At the r2SCAN+rVV10 with HSE06 band edges level, a cubic GeTe(110)/tetragonal CuAlS2(110) heterostructure shows a VBO (GeTe relative to CuAlS2) of 1.24 eV and a CBO (GeTe relative to CuAlS2) of -1.61 eV.
According to r²SCAN, silver tantalum tungsten oxide (AgTaWO6) (R3) (temperature: 600 K) has a phonon frequency at which cumulative κ_lat reaches 50% of the total of 107 cm⁻¹ and a phonon frequency at which cumulative κ_lat reaches 90% of the total of 350 cm⁻¹.
According to r²SCAN, Rh6BSb2 (C2/m) has a spectral width of the indefinite-permittivity range of 0.00 eV and a mean imaginary dielectric constant ε₂ due to interband transitions at wavelengths of 800 to 2500 nm of 34.
At the HSE06+D3(BJ) level, a neutral Te antisite on the Sb site (site 4 of 5) in BiSb5Se2Te7 (P3m1) (45-atom simulation cell) shows a calculated E_LUMO − E_HOMO of 0.000 eV.
At the HISS level, Al3B2NAs4 (R3m) (remark: doubtful) shows a calculated VBM–CBM gap of 0.44 eV.
According to r2SCAN+D3(BJ)-ATM, strontium calcium arsenide (SrCa2As2) (P-3m1) (+2.4% biaxial strain in (0001), no Poisson relaxation) has a softest optical mode frequency at q = 0 (negative if unstable) of 92.45 cm⁻¹, a one-third of the trace of the high-frequency dielectric tensor of 6.480, a direction-averaged n(0) of 2.546 and an optical anisotropy Δn (n_e − n_o) of 0.085.
According to r²SCAN, the Y-Ni-Zn compound Y2NiZn2 (C2/m) has an unscreened plasma frequency of 3.43 eV, a square root of the mean-square Fermi velocity of 3.57 ×10⁵ m/s, an electrical resistivity times electron MFP of 16.4 ×10⁻¹⁶ Ω m², a minimum plasma frequency of 2.56 eV, a maximum plasma energy ħω_p of 4.40 eV and an electrical resistivity times electron mean free path (ρ·λ) for transport along the best axis of 10.9 ×10⁻¹⁶ Ω m².
At the MACE-MPA-0 (machine-learned potential) level, Y2LaO4I (P4/mmm) (remark: without LO-TO splitting) shows a top zone-centre optical mode of 518 cm⁻¹.
According to r2SCAN+rVV10, the La-Co-Pt compound La6Co2Pt (P-31m) (remark: metallic, and in good metals electrons carry most of the heat) has a bulk modulus divided by modulus of rigidity of 3.20, a longitudinal acoustic velocity of 2.19 km s⁻¹, a transverse elastic wave velocity v_t of 1.03 km s⁻¹, an average sound velocity of 1.16 km s⁻¹, a Debye temperature of 108 K and a minimum lattice thermal conductivity of 0.23 W/(m·K).
According to Boltzmann equation in r2SCAN+rVV10, with Cd's mass set to 200.6, Cd4BeIn2Te8 (I-4m2) (temperature: 300, mass of: Cd, mass: 200.6) has a r2SCAN Boltzmann-transport lattice thermal conductivity κ_lat at 300 K, averaged over x, y and z, with the mass of one element artificially changed of 2.25 W/(m·K), a largest principal value of the r2SCAN BTE lattice thermal conductivity tensor at 300 K with the mass of one element artificially altered of 2.32 W/(m·K), a smallest principal component of the lattice thermal conductivity tensor at 300 K from the Boltzmann transport equation with r²SCAN and a modified mass for one element of 2.21 W/(m·K), a κ_lat anisotropy ratio (max/min) at 300 K from the r2SCAN phonon BTE with mass substitution on a single element of 1.05, an isotopically pure average lattice thermal conductivity at 300 K (r2SCAN, BTE, one element's mass changed) of 2.28 W/(m·K) and a r²SCAN BTE mode-averaged phonon linewidth normalized by frequency at 300 K with mass substitution on one element of 1.76 %.
At the r²SCAN level, lithium cadmium oxide (Li2CdO2) (P-3m1) shows a V/N of 10.1 Å^3/atom.
According to r²SCAN, the Au-Zr-Al compound Au2ZrAl (Fm-3m) has a net spin moment of 0.00 Bohr magnetons per atom.
At the r²SCAN level, V5Mo (C2/m) (remark: without LO-TO splitting) shows a top zone-centre optical mode of 268 cm⁻¹.
At the r²SCAN level, the Ca-Tm-Ru compound CaTm2Ru2 (I4/mmm) shows a density of 8.90 g/cm^3 and a DOS(E_F) of 0.648 per eV per atom.
According to r²SCAN, the Y-Mn-Ga-Sn compound YMn6Ga2Sn4 (P6/mmm) has a number of electrons in occupied 4d states per Y atom of 2.3, an Y 4d-band center vs. E_F (occupied states) of -2.33 eV, a number of electrons in occupied 3d states per Mn atom of 5.6, a Mn 3d-band center vs. E_F (occupied states) of -2.91 eV, a number of electrons in occupied 4s states per Ga atom of 1.3 and a Ga 4s-band center vs. E_F (occupied states) of -6.91 eV.
According to r2SCAN + SOC, the Hf-Ti-Mn-Ru compound HfTiMnRu (F-43m) has a spin-only magnetisation of 0.13 T.
According to r²SCAN, the (101) surface of AgGaSeS (I212121) (ending in Ag over S, from the bulk band edges) has a surface ionization potential (IP) of 5.69 eV.
At the r2SCAN with HSE06 band edges level, a Pt vacancy in half-Heusler yttrium platinum antimonide (optimal growth conditions for forming the defect) shows an energy of defect formation with the Fermi level at the gap centre of 0.46 eV.
According to r2SCAN+rVV10, copper platinum fluoride (CuPt2F12) (P-1) has a phonon band center of 308 cm⁻¹, a Debye temperature θ_D from the average phonon frequency of 590 K, a largest frequency gap in the phonon band structure of 100 cm⁻¹, a ZPVE of 57.2 meV/atom and a gravimetric heat capacity at constant volume (298 K) of 0.444 J/(g K).
At the r²SCAN level, Gadox (gadolinium oxysulphide) shows a V/N of 17.2 Å^3/atom. Experimentally, it has a volume of 17.15 Å³/atom (293 K, diffraction).
At the r2SCAN with HSE06 band edges level, a Li vacancy in cesium lithium aluminum fluoride (Cs2LiAl3F12) (R-3m) (optimal growth conditions for forming the defect) (remark: further charges may be stable) shows an E_f(q = +1, E_F = E_VBM) of 2.09 eV, an E_f(q = 0, E_F = E_VBM) of 1.16 eV and an E_f(q = -1, E_F = E_VBM) of 4.29 eV.
According to LDA, silver gallium aluminum sulfide (Ag2GaAlS4) (I-4) has a formation enthalpy of -0.71 eV atom⁻¹.
According to r2SCAN + SOC, p-type carriers in magnesium palladium oxide (Mg2PdO4) (Imma) (remark: The undoped crystal's own electrons and holes change the coefficient by 10 μV/K or more up to 10¹⁹ per cm³ at 900 K, and the second set's often at heavier doping and lower temperature too. Those values hang on the gap, and on giving electrons and holes the same relaxation time. r2SCAN usually makes a gap too narrow. HSE06 gives these bands a gap of 2.47 eV) has an absolute Seebeck coefficient S(T = 900 K) at doping level N = 1e+18 cm⁻³ of 278 μV K⁻¹, an absolute Seebeck coefficient S(T = 900 K) at doping level N = 1e+19 cm⁻³ of 560 μV K⁻¹, an absolute Seebeck coefficient S(T = 900 K) at doping level N = 1e+20 cm⁻³ of 374 μV K⁻¹ and an absolute Seebeck coefficient S(T = 900 K) at doping level N = 1e+21 cm⁻³ of 184 μV K⁻¹.
At the r²SCAN level, the (001) surface of CuAl (C2/m) (ending in Cu over Al) shows a vertical relaxation of surface copper (negative towards the centre of the slab) of -0.14 Å.